Formula, Symmetry, Case, experimental value, Theory, Result
LiRbGeF6, F-43m, -, -, "HSE06, on the structure from r²SCAN, of the electrons alone, at long wavelengths", n_HSE06 1.396; HSE06 birefringence 0.000
rutile tin dioxide, -, -0.8% biaxial strain in the (001) plane, "unstrained SnO2 (rutile, P42/mnm): band gap 3.59 eV (direct forbidden)", HSE06@PBE, calculated Eg 2.8 eV
InGaTe2, -, "sheet, two layers, parallel, Te over Te", -, PBE+D3(BJ), bilayer E_bind per unit area 0.183 J m⁻²
Au3CuSc4, Im-3m, -, -, PBEsol, cell volume per atom 18 Å³/atom
UB2O6, C2/m, -, "UB2O6 (C2/c): formation enthalpy -2543 kJ/mol (298.15 K, reaction calorimetry)", r²SCAN+rVV10, E_form -2.7 eV/atom
V5Li3O8, R-3m, -, -, r2SCAN, theoretical density 4.70 g cm⁻³; cohesive energy 5.67 eV/atom; density of states at the Fermi energy 0.43 per eV per atom
wurtzite cadmium telluride, P63mc, -, CdTe (F-43m): hole mass 0.72 mₑ (of the heavy hole), LDA, hole effective mass (harmonic mean over directions) 0.157 m₀
Mo3TlSe3, P63/m, -, -, r2SCAN, theoretical density 7.45 g cm⁻³; cohesive energy 4.38 eV/atom